First-principles data

Compound & Space group & System & Theory & Computed bandgap [eV] & experiment \\
\hline
rock-salt PbSe & Fm-3m & -0.8% biaxial strain in the (001) plane & PBE & 0.20 & unstrained PbSe (Fm-3m): band gap = 0.27 eV (powder, diffuse reflectance) \\
TlSrCO$_{3}$F & P-6m2 & - & DD-r2SCANH with spin-orbit coupling & 6.08 & - \\